Calculated properties

Formula & Symmetry & expt. & Method & Result \\
\hline
Ga6Se & Pmna, no. 53 & - & PET-MAD, harmonic, on a structure that the potential relaxed and DFT didn't & MLIP-predicted lowest ω_opt(Γ) (< 0 if imaginary) 40 1/cm; maximum phonon frequency at Γ from a machine-learned interatomic potential (no NAC) 308 1/cm; MLIP-predicted frequency of the softest cell-doubling mode (negative for an unstable mode) 15 1/cm; largest imaginary phonon frequency from a machine-learning potential (given as negative, 0 if none) 0 1/cm; upper limit of the phonon spectrum predicted by an ML potential 313 1/cm; mean phonon frequency ⟨ω⟩ (MLIP) 149 1/cm \\
HfO2 & P21/m & HfO2 (P21/c): highest zone-centre phonon = 773 cm⁻¹ (Raman scattering) & PET-MAD, harmonic, on a structure that the potential relaxed and DFT didn't & MLIP-predicted lowest ω_opt(Γ) (< 0 if imaginary) 122 1/cm; maximum phonon frequency at Γ from a machine-learned interatomic potential (no NAC) 663 1/cm; MLIP-predicted frequency of the softest cell-doubling mode (negative for an unstable mode) 53 1/cm; largest imaginary phonon frequency from a machine-learning potential (given as negative, 0 if none) 0 1/cm; upper limit of the phonon spectrum predicted by an ML potential 742 1/cm; mean phonon frequency ⟨ω⟩ (MLIP) 374 1/cm \\
La2Ge2VN5 & P-421m, no. 113 & - & PET-MAD, harmonic, on a structure that the potential relaxed and DFT didn't & MLIP-predicted lowest ω_opt(Γ) (< 0 if imaginary) 77 1/cm; maximum phonon frequency at Γ from a machine-learned interatomic potential (no NAC) 841 1/cm; MLIP-predicted frequency of the softest cell-doubling mode (negative for an unstable mode) 48 1/cm; largest imaginary phonon frequency from a machine-learning potential (given as negative, 0 if none) 0 1/cm; upper limit of the phonon spectrum predicted by an ML potential 842 1/cm; mean phonon frequency ⟨ω⟩ (MLIP) 342 1/cm \\
Pb8BiIn15O40 & Cm, no. 8 & - & a learned potential, harmonic, on a structure that the potential relaxed and DFT didn't & MLIP-predicted lowest ω_opt(Γ) (< 0 if imaginary) -11 1/cm; maximum phonon frequency at Γ from a machine-learned interatomic potential (no NAC) 744 1/cm; MLIP-predicted frequency of the softest cell-doubling mode (negative for an unstable mode) -19 1/cm; largest imaginary phonon frequency from a machine-learning potential (given as negative, 0 if none) -19 1/cm; upper limit of the phonon spectrum predicted by an ML potential 745 1/cm \\